First-principles data

Task: estimate the r²SCAN result for orthorhombic Ca3Ir2Cu2Si4 (Immm).
Answer: free-carrier plasma frequency 3.41 eV, rms band velocity at the Fermi level 5.23 ×10⁵ m/s, ρ0λ product 22.6 ×10⁻¹⁶ Ω m², ωp,min 1.86 eV, highest plasma frequency ωp in any direction 4.04 eV and ρλ along the most favorable axis 16.0 ×10⁻¹⁶ Ω m²

Q: What does r²SCAN give for monoclinic Pd3Pt4Cu2 (C2/m)?
A: The free-carrier plasma frequency is 3.86 eV, the rms band velocity at the Fermi level is 2.54 ×10⁵ m/s, the ρ0λ product is 10.7 ×10⁻¹⁶ Ω m², the ωp,min is 3.30 eV, the highest plasma frequency ωp in any direction is 4.52 eV and the ρλ along the most favorable axis is 8.35 ×10⁻¹⁶ Ω m².

Q: What does r²SCAN give for orthorhombic Ti2GaB2 (Cmmm)?
A: The free-carrier plasma frequency is 3.39 eV, the rms band velocity at the Fermi level is 3.97 ×10⁵ m/s, the ρ0λ product is 17.9 ×10⁻¹⁶ Ω m², the ωp,min is 2.78 eV, the highest plasma frequency ωp in any direction is 4.11 eV and the ρλ along the most favorable axis is 12.1 ×10⁻¹⁶ Ω m².

Q: What does r²SCAN give for tetragonal WFe2Ir (I-4m2)?
A: The free-carrier plasma frequency is 4.44 eV, the rms band velocity at the Fermi level is 3.78 ×10⁵ m/s, the ρ0λ product is 10.6 ×10⁻¹⁶ Ω m², the ωp,min is 4.40 eV, the highest plasma frequency ωp in any direction is 4.53 eV and the ρλ along the most favorable axis is 9.49 ×10⁻¹⁶ Ω m².

Task: estimate the r²SCAN result for orthorhombic TiCu2Zn2 (Immm).
Answer: free-carrier plasma frequency 3.97 eV, rms band velocity at the Fermi level 4.26 ×10⁵ m/s, ρ0λ product 14.4 ×10⁻¹⁶ Ω m², ωp,min 2.81 eV, highest plasma frequency ωp in any direction 5.02 eV and ρλ along the most favorable axis 9.95 ×10⁻¹⁶ Ω m²

Task: estimate the r²SCAN result for orthorhombic TiMn2Rh3 (Cmmm).
Answer: free-carrier plasma frequency 3.17 eV, rms band velocity at the Fermi level 4.91 ×10⁵ m/s, ρ0λ product 26.8 ×10⁻¹⁶ Ω m², ωp,min 2.91 eV, highest plasma frequency ωp in any direction 3.49 eV and ρλ along the most favorable axis 22.2 ×10⁻¹⁶ Ω m²

Q: What does r²SCAN give for rhombohedral ZrMoC2 (R-3m)?
A: The free-carrier plasma frequency is 4.54 eV, the rms band velocity at the Fermi level is 5.42 ×10⁵ m/s, the ρ0λ product is 13.4 ×10⁻¹⁶ Ω m², the ωp,min is 4.05 eV, the highest plasma frequency ωp in any direction is 4.76 eV and the ρλ along the most favorable axis is 12.1 ×10⁻¹⁶ Ω m².

Q: What does r²SCAN give for monoclinic In5Se (C2/m)?
A: The free-carrier plasma frequency is 5.19 eV, the rms band velocity at the Fermi level is 9.11 ×10⁵ m/s, the ρ0λ product is 17.7 ×10⁻¹⁶ Ω m², the ωp,min is 4.40 eV, the highest plasma frequency ωp in any direction is 5.93 eV and the ρλ along the most favorable axis is 14.3 ×10⁻¹⁶ Ω m².

Task: estimate the r²SCAN result for rhombohedral CaCo3 (R-3m).
Answer: free-carrier plasma frequency 3.34 eV, rms band velocity at the Fermi level 3.42 ×10⁵ m/s, ρ0λ product 19.4 ×10⁻¹⁶ Ω m², ωp,min 2.67 eV, highest plasma frequency ωp in any direction 3.63 eV and ρλ along the most favorable axis 17.0 ×10⁻¹⁶ Ω m²

Task: estimate the r²SCAN result for tetragonal Hf5Rh4Cu (P4/mmm).
Answer: free-carrier plasma frequency 5.16 eV, rms band velocity at the Fermi level 4.67 ×10⁵ m/s, ρ0λ product 9.16 ×10⁻¹⁶ Ω m², ωp,min 3.11 eV, highest plasma frequency ωp in any direction 5.93 eV and ρλ along the most favorable axis 6.97 ×10⁻¹⁶ Ω m²

Task: estimate the r²SCAN result for orthorhombic Sc6NiPd5 (Immm).
Answer: free-carrier plasma frequency 5.98 eV, rms band velocity at the Fermi level 6.27 ×10⁵ m/s, ρ0λ product 9.02 ×10⁻¹⁶ Ω m², ωp,min 5.74 eV, highest plasma frequency ωp in any direction 6.12 eV and ρλ along the most favorable axis 8.54 ×10⁻¹⁶ Ω m²

Task: estimate the r²SCAN result for orthorhombic Ni7Pt3 (Pmm2).
Answer: free-carrier plasma frequency 5.75 eV, rms band velocity at the Fermi level 3.79 ×10⁵ m/s, ρ0λ product 7.37 ×10⁻¹⁶ Ω m², ωp,min 5.16 eV, highest plasma frequency ωp in any direction 6.59 eV and ρλ along the most favorable axis 5.38 ×10⁻¹⁶ Ω m²

Q: What does r²SCAN give for orthorhombic Mg14CoNi (Amm2)?
A: The free-carrier plasma frequency is 4.92 eV, the rms band velocity at the Fermi level is 7.57 ×10⁵ m/s, the ρ0λ product is 16.8 ×10⁻¹⁶ Ω m², the ωp,min is 4.64 eV, the highest plasma frequency ωp in any direction is 5.12 eV and the ρλ along the most favorable axis is 15.8 ×10⁻¹⁶ Ω m².

Task: estimate the r²SCAN result for CuAg9Au2 (P-1).
Answer: free-carrier plasma frequency 7.57 eV, rms band velocity at the Fermi level 12.0 ×10⁵ m/s, ρ0λ product 10.7 ×10⁻¹⁶ Ω m², ωp,min 7.27 eV, highest plasma frequency ωp in any direction 8.02 eV and ρλ along the most favorable axis 9.69 ×10⁻¹⁶ Ω m²

Task: estimate the r²SCAN result for Ca2Au3Bi (Pmm2).
Answer: free-carrier plasma frequency 4.93 eV, rms band velocity at the Fermi level 8.29 ×10⁵ m/s, ρ0λ product 18.1 ×10⁻¹⁶ Ω m², ωp,min 4.34 eV, highest plasma frequency ωp in any direction 5.84 eV and ρλ along the most favorable axis 15.4 ×10⁻¹⁶ Ω m²

Q: What does r2SCAN+rVV10 give for Y5AgTe4 (I4/m)?
A: The free-carrier plasma frequency is 2.03 eV, the rms band velocity at the Fermi level is 3.76 ×10⁵ m/s, the ρ0λ product is 46.9 ×10⁻¹⁶ Ω m², the ωp,min is 1.52 eV, the highest plasma frequency ωp in any direction is 2.24 eV and the ρλ along the most favorable axis is 39.8 ×10⁻¹⁶ Ω m².

Task: estimate the r²SCAN result for Y3Ir2AuZn3 (P-62m).
Answer: free-carrier plasma frequency 3.40 eV, rms band velocity at the Fermi level 4.14 ×10⁵ m/s, ρ0λ product 20.3 ×10⁻¹⁶ Ω m², ωp,min 2.81 eV, highest plasma frequency ωp in any direction 4.35 eV and ρλ along the most favorable axis 11.3 ×10⁻¹⁶ Ω m²

Task: estimate the r²SCAN result for orthorhombic PdPt3 (Cmmm).
Answer: free-carrier plasma frequency 7.42 eV, rms band velocity at the Fermi level 4.32 ×10⁵ m/s, ρ0λ product 4.52 ×10⁻¹⁶ Ω m², ωp,min 7.18 eV, highest plasma frequency ωp in any direction 7.74 eV and ρλ along the most favorable axis 4.17 ×10⁻¹⁶ Ω m²

Task: estimate the r²SCAN result for monoclinic Tl3Cr2HfS6 (C2/m).
Answer: free-carrier plasma frequency 2.77 eV, rms band velocity at the Fermi level 5.80 ×10⁵ m/s, ρ0λ product 39.4 ×10⁻¹⁶ Ω m², ωp,min 0.77 eV, highest plasma frequency ωp in any direction 3.43 eV and ρλ along the most favorable axis 26.6 ×10⁻¹⁶ Ω m²

Q: What does r²SCAN give for L10 AgAu?
A: The free-carrier plasma frequency is 8.83 eV, the rms band velocity at the Fermi level is 14.0 ×10⁵ m/s, the ρ0λ product is 9.13 ×10⁻¹⁶ Ω m², the ωp,min is 8.37 eV, the highest plasma frequency ωp in any direction is 9.05 eV and the ρλ along the most favorable axis is 8.63 ×10⁻¹⁶ Ω m².
Experiment gives Au0.5Ag0.5 (alloy, Fm-3m) a plasma energy of 9.02 eV (film, Drude term of a Drude plus two-critical-point model).

Q: What does r²SCAN give for cubic NiMn5S8 (F-43m)?
A: The free-carrier plasma frequency is 1.96 eV, the rms band velocity at the Fermi level is 2.99 ×10⁵ m/s, the ρ0λ product is 41.6 ×10⁻¹⁶ Ω m² and the transport spin polarization is 100 %.

Q: What does r²SCAN give for Zr2Ru6C (Fm-3m)?
A: The free-carrier plasma frequency is 5.26 eV, the rms band velocity at the Fermi level is 4.64 ×10⁵ m/s and the ρ0λ product is 8.82 ×10⁻¹⁶ Ω m².

Task: estimate the r²SCAN result for hexagonal La3In (P63/mmc).
Answer: free-carrier plasma frequency 2.79 eV, rms band velocity at the Fermi level 2.94 ×10⁵ m/s, ρ0λ product 20.7 ×10⁻¹⁶ Ω m², ωp,min 2.11 eV, highest plasma frequency ωp in any direction 3.07 eV and ρλ along the most favorable axis 17.4 ×10⁻¹⁶ Ω m²

Task: estimate the r²SCAN result for rhombohedral Ti2Fe3Ge2 (R3m).
Answer: free-carrier plasma frequency 1.45 eV, rms band velocity at the Fermi level 2.24 ×10⁵ m/s, ρ0λ product 56.8 ×10⁻¹⁶ Ω m², ωp,min 1.40 eV, highest plasma frequency ωp in any direction 1.53 eV and ρλ along the most favorable axis 50.8 ×10⁻¹⁶ Ω m²

Q: What does r²SCAN give for orthorhombic VFeSi (Pnma)?
A: The free-carrier plasma frequency is 1.71 eV, the rms band velocity at the Fermi level is 1.64 ×10⁵ m/s, the ρ0λ product is 29.9 ×10⁻¹⁶ Ω m², the ωp,min is 1.61 eV, the highest plasma frequency ωp in any direction is 1.87 eV and the ρλ along the most favorable axis is 25.2 ×10⁻¹⁶ Ω m².

Task: estimate the r2SCAN+rVV10 result for rhombohedral Cr4SnTe8 (R-3m).
Answer: free-carrier plasma frequency 2.32 eV, rms band velocity at the Fermi level 4.11 ×10⁵ m/s, ρ0λ product 41.9 ×10⁻¹⁶ Ω m², ωp,min 1.51 eV, highest plasma frequency ωp in any direction 2.64 eV and ρλ along the most favorable axis 33.1 ×10⁻¹⁶ Ω m²

Q: What does r²SCAN give for ZrPd6Cu (P4/mmm)?
A: The free-carrier plasma frequency is 4.23 eV, the rms band velocity at the Fermi level is 4.00 ×10⁵ m/s, the ρ0λ product is 12.9 ×10⁻¹⁶ Ω m², the ωp,min is 3.88 eV, the highest plasma frequency ωp in any direction is 4.39 eV and the ρλ along the most favorable axis is 12.1 ×10⁻¹⁶ Ω m².

Q: What does r²SCAN give for orthorhombic Sc5CoAg2 (Pbam)?
A: The free-carrier plasma frequency is 2.15 eV, the rms band velocity at the Fermi level is 2.11 ×10⁵ m/s, the ρ0λ product is 24.4 ×10⁻¹⁶ Ω m², the ωp,min is 1.68 eV, the highest plasma frequency ωp in any direction is 2.72 eV and the ρλ along the most favorable axis is 16.1 ×10⁻¹⁶ Ω m².

Q: What does r²SCAN give for LaRh2Zn2B (P4/mmm)?
A: The free-carrier plasma frequency is 3.16 eV, the rms band velocity at the Fermi level is 5.25 ×10⁵ m/s, the ρ0λ product is 26.7 ×10⁻¹⁶ Ω m², the ωp,min is 2.87 eV, the highest plasma frequency ωp in any direction is 3.66 eV and the ρλ along the most favorable axis is 21.3 ×10⁻¹⁶ Ω m².

Q: What does r²SCAN give for hexagonal YCr6P4 (P-6m2)?
A: The free-carrier plasma frequency is 1.46 eV, the rms band velocity at the Fermi level is 1.97 ×10⁵ m/s, the ρ0λ product is 52.2 ×10⁻¹⁶ Ω m², the ωp,min is 1.29 eV, the highest plasma frequency ωp in any direction is 1.74 eV and the ρλ along the most favorable axis is 43.0 ×10⁻¹⁶ Ω m².

Q: What does r²SCAN give for V6NiGa (Pm-3)?
A: The free-carrier plasma frequency is 3.17 eV, the rms band velocity at the Fermi level is 2.17 ×10⁵ m/s, the ρ0λ product is 12.0 ×10⁻¹⁶ Ω m² and the transport spin polarization is -16 %.

Task: estimate the r²SCAN result for orthorhombic Y2AuZn5 (Cmcm).
Answer: free-carrier plasma frequency 3.76 eV, rms band velocity at the Fermi level 4.57 ×10⁵ m/s, ρ0λ product 17.5 ×10⁻¹⁶ Ω m², ωp,min 2.53 eV, highest plasma frequency ωp in any direction 4.82 eV and ρλ along the most favorable axis 11.2 ×10⁻¹⁶ Ω m²